Calculations on Gd$_3$Ga$_5$O$_{12}$ in Ia$\bar{3}$d with PBE0 (remark: in its own antiferromagnetic order) yield a net moment of 0.00 μB/atom.

Calculations on HfVAl in Cmcm with r2SCAN yield a net moment of 0.00 μB/atom.

Calculations on ZrNi$_{12}$Al$_3$ in P4/mmm with r2SCAN yield a net moment of 0.15 μB/atom.

Calculations on Cu3Mo2O9 in P-1 with HSE06 yield a net moment of 0.00 μB/atom.

Calculations on Cd$_2$Ti$_3$O$_8$ in C2/m with r2SCAN yield a net moment of 0.00 μB/atom.

With SCAN, we obtain for Th3P4-type La$_3$S$_4$ a net moment of 0.00 μB/atom.

With r2SCAN, we obtain for Y$_5$Ir$_2$Pb in I4/mcm a net moment of 0.05 μB/atom.

With r2SCAN+U, we obtain for SrMnPuO$_6$ in P$\bar{3}$1c a net moment of 0.56 μB/atom.

With r2SCAN, we obtain for CaEuZn$_2$Ge$_2$ in P$\bar{3}$m1 a net moment of 1.17 μB/atom.

Calculations on V$_3$IBr$_7$ in Cm with r2SCAN+U+rVV10 yield a net moment of 0.64 μB/atom.

With r2SCAN, we obtain for BeIn$_2$S$_4$ in Fd$\bar{3}$m a net moment of 0.00 μB/atom.

With r2SCAN+rVV10, we obtain for LiCu$_4$Mg$_9$BeAl$_5$Te$_{20}$ in I$\bar{4}$ a net moment of 0.00 μB/atom.

With r2SCAN, we obtain for BaCa$_3$Mg in Pm$\bar{3}$m a net moment of 0.11 μB/atom.

With optB86b-vdW, we obtain for NaMnCl3 in R-3 a net moment of 1.00 μB/atom.

With RPBE, we obtain for SrFe2As2 in I4/mmm (remark: in its own antiferromagnetic order) a net moment of 0.00 μB/atom.

With r2SCAN, we obtain for β-Sr$_2$SiO$_4$ a net moment of 0.00 μB/atom.

Calculations on Sb2O(SO4)2 in P41212 with HSE06 yield a net moment of 0.00 μB/atom.

Calculations on CaCo$_4$O$_8$ in C2/m with r2SCAN+U yield a net moment of 0.00 μB/atom.

With r2SCAN+rVV10, we obtain for PbY$_2$Te$_4$ in P2/m a net moment of 0.00 μB/atom.

Calculations on Mn$_2$TiTe$_4$ in C2/m with r2SCAN yield a net moment of 1.43 μB/atom.

Calculations on Y$_{12}$Ni$_6$Sn in Im$\bar{3}$ with r2SCAN yield a net moment of 0.09 μB/atom.

With r2SCAN+rVV10, we obtain for monoclinic NaPdBr4 in P2_1/c a net moment of 0.00 μB/atom.

Calculations on CoIr$_6$Al in P4/mmm with r2SCAN yield a net moment of 0.35 μB/atom.

With r2SCAN, we obtain for Rb$_3$AgF$_6$ in P2$_1$/c a net moment of 0.00 μB/atom.

With r2SCAN, we obtain for Tl$_2$Cu$_3$AcF$_{12}$ in R$\bar{3}$m a net moment of 0.22 μB/atom.

With r2SCAN, we obtain for CaMg5As4 in P-3m1 a net moment of 0.00 μB/atom.

Calculations on Sc$_5$GeTe$_4$ in I4/m with r2SCAN+rVV10 yield a net moment of 0.00 μB/atom.

Calculations on Sc4FeIn in C2/c with r2SCAN yield a net moment of 0.17 μB/atom.

With HSE06, we obtain for Sr2LuTaN4 in P2/c a net moment of 0.00 μB/atom.

Calculations on EuAl$_2$Ge$_2$ in P$\bar{3}$m1 with r2SCAN yield a net moment of 1.39 μB/atom. Experiment gives EuAl2Ge2 (P-3m1) a saturation moment per atom of 1.4 μB (trigonal CaAl2Si2-type, single crystal, 2 K, isothermal magnetization).

Calculations on ZnMnO$_2$ in Pmc2$_1$ with r2SCAN yield a net moment of 0.00 μB/atom.

With r2SCAN+U, we obtain for Ce5Hf2O12 in C2/m a net moment of 0.21 μB/atom.